{"formula": "In2(CN2)3", "sg": "R-3c", "xc": "HSE06 hybrid DFT", "calculated band gap [eV]": 3.4}
{"formula": "Zr3PtNiAgAl3", "sg": "P-62m", "xc": "DFT-LDA", "remark": "doubtful: it includes the strain energy of another functional's geometry", "formation energy [eV per atom]": -0.7}
{"formula": "Na4Ga3Ge3O12Cl", "sg": "P-43n", "xc": "r2SCAN meta-GGA", "highest mode slope [cm-1/GPa]": 4.4, "highest mode Gruneisen parameter": 0.29, "least Gruneisen parameter of modes from 50 cm-1": -1.5, "bulk modulus [GPa]": 56}
{"formula": "Sr3GaP3", "sg": "Cmce", "case": "mobile holes (h⁺)", "xc": "HSE06 + SOC", "Seebeck coefficient at 600 K (doping 1e+18 per cm³) [μV/K]": 626, "Seebeck coefficient at 600 K (doping 1e+19 per cm³) [μV/K]": 429, "Seebeck coefficient at 600 K (doping 1e+20 per cm³) [μV/K]": 244, "Seebeck coefficient at 600 K (doping 1e+21 per cm³) [μV/K]": 100}
{"formula": "InBNAs", "sg": "Amm2", "xc": "PET-OMat-S+D3(BJ) (machine-learned potential)", "volume [Å³ per atom]": 20}
{"formula": "Sc4Co7Ge6", "sg": "Im-3m", "xc": "r2SCAN meta-GGA", "net magnetic moment [μB per atom]": 0.0}
{"formula": "Li2AgPuCl8", "sg": "P-1", "xc": "r²SCAN+rVV10", "energy above hull [meV/atom]": 47, "cohesive energy [eV/atom]": 3.42, "density [g/cm³]": 3.81, "formation energy with spin-orbit coupling [eV/atom]": -1.711}
{"formula": "CsIn2PuI6", "sg": "P1", "xc": "r²SCAN+U", "electrons per atom (filled shells, Pu 5f)": 5.3, "band centre from the valence band top (filled shells, Pu 5f) [eV]": -1.59, "electrons per atom (filled shells, I 5p)": 5.3, "band centre from the valence band top (filled shells, I 5p) [eV]": -2.17}
{"formula": "MnPd3Au", "sg": "C2/c", "xc": "r2SCAN meta-GGA", "elastic constant (C46) [GPa]": -21.8}
{"formula": "KNaSnS3", "sg": "Cmcm", "xc": "HSE06 hybrid DFT", "calculated band gap [eV]": 1.9}
{"formula": "FeRh3", "sg": "P6_3/mmc", "xc": "r2SCAN meta-GGA", "states at the Fermi level [per eV per atom]": 0.70}
{"formula": "a-Si0.6Al0.24Zn0.16O1.72", "xc": "r²SCAN+rVV10", "remark": "a learned potential made the glass", "density [g/cm³]": 2.847, "Young's modulus [GPa]": 80.758, "mean coordination of the cations": 4.100, "mean bond length [Å]": 1.724, "formation energy [eV/atom]": -2.826}
{"formula": "chalcopyrite AGS", "xc": "r2SCAN meta-GGA", "Frohlich coupling (hole)": 0.86, "Frohlich coupling (electron)": 0.41}
{"formula": "Y6InAs2Se3", "sg": "C2/m", "xc": "r²SCAN+rVV10", "absorption of a small sphere in water (400 to 700 nm) [μm²/μm³]": 18, "absorption of a small sphere in water (700 to 1350 nm) [μm²/μm³]": 11}
{"formula": "Nb4C2AsP", "sg": "P-6m2", "xc": "r2SCAN meta-GGA", "width of hyperbolic range [eV]": 0.00, "mean interband ε2 from 800 to 2500 nm": 34}
{"formula": "CaRhSn3", "sg": "I4mm", "xc": "r2SCAN meta-GGA", "states at the Fermi level [per eV per atom]": 0.36}
{"formula": "Cs2NaVCl6", "sg": "Fm-3m", "case": "absolute temperature 300 K", "xc": "r²SCAN+U+rVV10", "lattice thermal conductivity [W/(m K)]": 0.90, "isotopically pure lattice thermal conductivity [W/(m K)]": 0.91, "lattice thermal conductivity in 100 nm grains [W/(m K)]": 0.77, "lattice thermal diffusivity [mm²/s]": 0.62, "isochoric heat capacity [MJ/(m³ K)]": 1.46, "heat capacity weighted anharmonic linewidth percent of frequency": 5.2}
{"formula": "SrSn3S4", "sg": "R-3m", "xc": "the Bethe-Salpeter equation for an X-ray absorption spectrum (on r²SCAN's bands)", "remark": "at one of S's 2 sites", "cross-section at the first peak of the S K edge by the Bethe-Salpeter equation [Mb]": 0.42}
{"formula": "Zr2S", "sg": "P-3m1", "xc": "r2SCAN meta-GGA", "volume [Å³ per atom]": 20}
{"formula": "ordered AgGe0.5Si0.5S2", "sg": "Pmn2_1", "xc": "r2SCAN meta-GGA", "elastic constant (C44) [GPa]": 6.6, "elastic constant (C55) [GPa]": 16.7, "elastic constant (C66) [GPa]": 10.1}
{"formula": "Sr2MgZn4Sn3", "sg": "P-4m2", "xc": "r2SCAN meta-GGA", "resistivity times mean free path along worst axis [×10⁻¹⁶ Ω m²]": 98.5}
{"formula": "Ti5CrFe4", "sg": "P4/mmm", "xc": "r2SCAN meta-GGA", "site moments (Cr) [μB]": 1.90}
{"formula": "Bi2In2Se5", "sg": "P-3m1", "xc": "HSE06 + SOC", "undoped Seebeck coefficient (300 K) [μV/K]": 10, "undoped Seebeck coefficient (600 K) [μV/K]": 13, "undoped Seebeck coefficient (900 K) [μV/K]": 8}
{"formula": "amorphous C56B30N14 at 2.801 g/cm³", "xc": "r²SCAN+rVV10", "remark": "a learned potential made the glass", "pressure [GPa]": 8.3}
{"formula": "Li4CdN2", "sg": "R-3m", "xc": "HSE06 hybrid DFT", "remark": "doubtful: it includes the strain energy of another functional's geometry", "formation energy [eV per atom]": -0.3}
{"formula": "Bi6MoO12", "sg": "R-3", "case": "holes", "xc": "HSE06 + SOC", "Seebeck coefficient at 900 K (doping 1e+18 per cm³) [μV/K]": 718, "Seebeck coefficient at 900 K (doping 1e+19 per cm³) [μV/K]": 520, "Seebeck coefficient at 900 K (doping 1e+20 per cm³) [μV/K]": 324, "Seebeck coefficient at 900 K (doping 1e+21 per cm³) [μV/K]": 141}
{"formula": "Ca2InNi2", "sg": "Immm", "xc": "PET-OMat-S (machine-learned potential)", "formation energy [eV per atom]": -0.3}
{"formula": "CdCuOS", "sg": "P4/nmm", "xc": "TM", "density of states within about 0.2 eV of the Fermi level [states/eV per atom]": 0.252}
{"formula": "Cs3Sb2I9 (caesium antimony iodide)", "sg": "P-3m1", "xc": "r²SCAN-L", "lattice constant a [Å]": 8.515, "lattice constant c [Å]": 10.497, "measured": "a = 8.407, c = 10.399 Å (layered polymorph, 300 K, powder XRD)"}
{"formula": "NaGeCl3", "sg": "P2_1/c", "xc": "r²SCAN+rVV10", "hole mass (along b) [m_e]": 0.51, "hole mass (along a) [m_e]": 1.9}
{"formula": "ErPd2In", "sg": "Fm-3m", "case": "neutral In-on-Er antisite, 32-atom cell, from the pure elements", "xc": "r2SCAN meta-GGA", "remark": "doubtful: it includes the strain energy of another functional's geometry", "formation energy [eV]": 1.6}
{"formula": "YGa", "sg": "Cmcm", "xc": "r2SCAN meta-GGA", "density of states within about 0.4 eV of the Fermi level [states/eV per atom]": 0.668}